DFT results

Q: What does DFT-r2SCAN give for YPdBi (space group P6₃mc)?
A: The real part of the dielectric function at 633 nm is 16 and the imaginary permittivity ε″ at 633 nm is 16.

Task: estimate the DFT-r2SCAN result for HfPd₆Cu (space group P4/mmm).
Answer: ρλ along the worst axis 13.3 ×10⁻¹⁶ Ω m²

Q: What does r2SCAN+rVV10 give for Cd₂ZnTe₃ (space group Cc)?
A: The gravimetric heat capacity at constant volume (298 K) is 0.216 J g⁻¹ K⁻¹.

Q: What does DFT-r2SCAN give for Ba₃FeN₃ (10-10) (space group P6₃/m) (Ba-terminated, with N beneath)?
A: The Δz of surface Ba (positive away from the slab center) is -0.17 Å.

Q: What does r2SCAN+rVV10 give for a sheet of GeSb₂Te₄ (space group R3m) (2L) (remark: doubtful)?
A: The VBM depth below vacuum is 5.22 eV.

Task: estimate the r2SCAN+rVV10 result for ML α-In₂Se₃ (tetrahedral indium down)/tin(101).
Answer: unrelaxed work of separation W_sep 0.293 J m⁻², interfacial spacing 3.203 Å, WF of the contact 4.303 eV and sheet-induced vacuum level shift 1.353 eV

Q: What does DFT-r2SCAN give for Y₆N₅ (space group C2/m)?
A: The avg. Bader vol. (Y) is 14.7 Å3 and the avg. Bader vol. (N) is 16.6 Å3.

Task: estimate the SevenNet-l3i5+D3(BJ) (machine-learned potential) result for C₁₂H₈O₄S₄ (space group C222₁) (under biaxial strain of -1.2% in the (001) plane).
Answer: volume 10.4 Å³ per atom
As measured, unstrained C12H8O4S4 (C2221) has a volume of 11.22 Å³/atom (293 K, diffraction).

Task: estimate the DFT-HSE06 result for MnRhTiTe₄ (space group P1).
Answer: calculated E_gap 0.00 eV

Task: estimate the r2SCAN+rVV10 with HSE06 band edges result for V(O) in anti-CdCl2-type Cs₂O (optimal growth conditions for forming the defect) (remark: further charges may be stable).
Answer: charge-state +2 formation energy (EF at the VB maximum) -2.55 eV and charge-state +1 formation energy (EF at the VB maximum) -1.35 eV

Task: estimate the DFT-r2SCAN result for CeCoGe₃ (space group I4mm).
Answer: net magnetic moment μ 0.00 μB per atom
In experiments on it, the saturation moment per atom is 0.086 μB (single crystal, in a saturating field, along c, magnetization).

Q: What does DFT-r2SCAN give for Mg₇Ti (space group Fm-3m)?
A: The modulus of rigidity is 22.3 GPa, the E-modulus is 57.3 GPa, the transverse contraction ratio is 0.28, the density ρ is 2.08 g/cm³, the incompressibility K is 44.4 GPa and the universal elastic anisotropy (AU) is 4.3.

Task: estimate the DFT-r2SCAN result for Li₃Ag₃ZnF₈ (space group R-3m).
Answer: splitting of the top two valence bands 0.00 eV

Q: What does DFT-HSE06 give for Na₂Cd₃HfO₆ (space group Fddd)?
A: The volume is 12.7 Å³ per atom.

Q: What does DFT-r2SCAN give for SrPtAs2O5 (space group Pmmn)?
A: The E_form is -1.64 eV/atom.

Q: What does DFT-r2SCAN give for Nb₃V₃Sn₂ (space group R32)?
A: The site-projected magnetic moment of Nb is -0.24 Bohr magnetons, the site-projected magnetic moment of V is 1.00 Bohr magnetons and the site-projected magnetic moment of Sn is -0.03 Bohr magnetons.